DFT results

formula; space group; case; method; remark; result; measured
HfTiRu; Imma; -; DFT-r2SCAN; -; "quadrupole coupling size (Ti) 17.2 MHz; highest NQR line (Ti) 3.69 MHz; field gradient Vzz (Ru) -11.0 ×10²¹ V/m²; field gradient's asymmetry (Ru) 0.05; quadrupole coupling size (Ru) 122 MHz; highest NQR line (Ru) 36.6 MHz"; -
Hf2S3Se; Pm; -; rVV10; without LO-TO splitting; top optical phonon 311 cm-1; -
BaSrCuZn; No. 160; same cell size and shape as BaSrPtZn; r2SCAN+D3(BJ)-ATM; -; density of states within about 0.2 eV of the Fermi level 0.835 states/eV per atom; -
(010)-oriented Mn3As surface; No. 63; -; DFT-r2SCAN; -; surface energy 0.9 J/m2; -
NiAs (10-10)/LiCl (100) interface; -; -; r2SCAN+rVV10; -; "shortest distance across 3.04 Å; interface dipole 0.10 eV"; -
Ca2ScPt2; No. 15; -; DFT-r2SCAN; -; "quadrupole coupling size (Sc) 26.8 MHz; highest NQR line (Sc) 5.36 MHz"; -
Y6Ir5Zn; No. 71; -; DFT-r2SCAN; -; "nearest neighbours (Y–Ir) 2.95 Å; nearest neighbours (Y–Zn) 2.99 Å"; -
AgI; P-421m; -; r2SCAN+rVV10; -; volume 29 Å³/atom; AgI (P6mm): volume 34.45 Å³/atom (diffraction)
(100)-oriented Na3Tl2Br5 surface; No. 12; 18.9 Å thick film; DFT-PBEsol; -; surface energy 0.2 J/m2; -
amorphous aluminum hafnium lanthanum oxide (Al0.68Hf0.27La0.05O1.635); -; -; r2SCAN+rVV10; "a learned potential made the glass; this method failed its lab check; its conductivities tend to be low"; "Allen-Feldman thermal conductivity (100 K) 0.402 W/(m K); Allen-Feldman thermal conductivity (150 K) 0.617 W/(m K); Allen-Feldman thermal conductivity (200 K) 0.787 W/(m K); Allen-Feldman thermal conductivity (250 K) 0.916 W/(m K); Allen-Feldman thermal conductivity (400 K) 1.13 W/(m K); Allen-Feldman thermal conductivity (500 K) 1.20 W/(m K)"; -
Ti2C; Fd-3m; -; DFT-r2SCAN; -; "resistivity at 300 K of a square wire 8 nm wide in r2SCAN, with any correction for spin-orbit coupling 47.9 μΩ cm; Drude lifetime of the electrons at 300 K in r2SCAN, with any correction for spin-orbit coupling 24.0 fs; phonon-limited resistivity at 77 K by Ziman's formula in r2SCAN, with any correction for spin-orbit coupling 1.91 μΩ cm; plasma energy in r2SCAN, with any correction for spin-orbit coupling 2.73 eV; rise of the phonon-limited resistivity with temperature at 300 K in r2SCAN, with any correction for spin-orbit coupling 0.445 % per K; ratio of the highest to the lowest resistivity by direction in r2SCAN, with any correction for spin-orbit coupling 1.00"; -
Ba2Pd4AuGe3; P-4m2; neutral Pd-on-Ge antisite (4-fold site), 30-atom cell; DFT-PBEsol; -; density of states within about 0.4 eV of the Fermi level 0.510 states/eV per atom; -
CsNaAl2Te2S2; No. 15; -; DFT-HSE06; -; "calculated least direct gap 3.00 eV; calculated band gap with spin-orbit coupling 2.82 eV"; -
Cu4OI2; I-42m; -; r2SCAN+rVV10; -; volume 21 Å³/atom; -
Sr2MgRhO6; No. 87; -; DFT-r2SCAN; -; "mean on site force constant (Sr) 89 N/m; mean on site force constant (Mg) 170 N/m; mean on site force constant (Rh) 638 N/m; mean on site force constant (O) 179 N/m"; -
Hg2P2O7·2H2O; No. 2; holes; HSE06 + SOC; The holes are so heavy that they may hop rather than move in bands, which the calculation assumes; "Seebeck coefficient at 300 K (doping 1e+18 per cm³) 745 μV/K; Seebeck coefficient at 300 K (doping 1e+19 per cm³) 547 μV/K; Seebeck coefficient at 300 K (doping 1e+20 per cm³) 347 μV/K; Seebeck coefficient at 300 K (doping 1e+21 per cm³) 139 μV/K"; -
CuCo4S8; No. 216; -; DFT-r2SCAN; -; "elastic constant (C11) 133 GPa; elastic constant (C12) 62.3 GPa; elastic constant (C44) 24.6 GPa"; -
amorphous Al2MgO4; -; Cl substituting for O (ClO), avg. over sites, EF = 0 at the VBM, Cl2 and O2 molecule references; DFT-HSE06; "this method failed its lab check; a learned potential made the glass; the carrier often lies away from the defect"; "formation energy (charge 0) 5.47 eV; formation energy (charge -1) 9.76 eV"; -
Zr2Ni2InSb; No. 6; -; DFT-r2SCAN; -; "energy above hull 18 meV/atom; cohesive energy 4.97 eV/atom; density 7.80 g/cm³; formation energy with spin-orbit coupling -0.703 eV/atom"; -
Au3SbS3; No. 161; -; r2SCAN with HSE06 band edges; -; n type limit below conduction band 0.45 eV; -
Hf3Ni4Ge4; No. 71; neutral Ni vacancy (VNi), Ni-rich; DFT-r2SCAN; -; defect formation energy 1.3 eV; -
K2NaCl3; No. 164; -; DFT-r2SCAN; -; volume 28 Å³/atom; -
AsSeCl; No. 156; -; r2SCAN+rVV10 shifted to the HSE06 gap; -; "refractive index at long wavelengths 3.20; electronic permittivity 10.2; refractive index at 589 nm 3.86; birefringence at long wavelengths 0.390; birefringence at 589 nm 0.750; onset of direct absorption at 1 per μm 1.81 eV"; -
Bi10O12(SeO4)3; No. 5; F substituting for O (FO), multiplicity 4, Wyckoff letter c, fractional position 0.22, 0.28, 0.31; DFT-HSE06; -; "transition level above valence band (+1/-1) 1.92 eV; transition level below conduction band (+1/-1) 1.99 eV"; -